## ScH15C6N3Cl3 (P21/m, 56 atoms per cell, 150 K, diffraction)
Experimental results
volume of the unit cell: 636.7 Å³, or 11.37 Å³ per atom

## RbBSe3 (P21/c, Z = 4, diffraction)
Experimental results
volume of the unit cell: 535.5 Å³, or 26.77 Å³ per atom

## TiAgHg2 (P4/mmm, 4 atoms per cell, diffraction)
Experimental results
volume of the unit cell: 69.92 Å³, or 17.48 Å³ per atom

## Li2CN2 (tetragonal, I4/mmm, Z = 2)
Experimental results
volume of the unit cell: 118.1 Å³, or 11.81 Å³ per atom

## HfRh3 (Pm-3m, Z = 1, diffraction)
Experimental results
volume of the unit cell: 59.82 Å³, or 14.96 Å³ per atom

## SiPbO3 (P2/c, 60 atoms per cell, diffraction)
Experimental results
volume of the unit cell: 895.6 Å³, or 14.93 Å³ per atom

## In3Cu7 (P-1, 40 atoms per cell, diffraction)
Experimental results
volume of the unit cell: 586.6 Å³, or 14.67 Å³ per atom

## ScGa (Cmcm, 8 atoms per cell)
Experimental results
volume of the unit cell: 159.9 Å³, or 19.98 Å³ per atom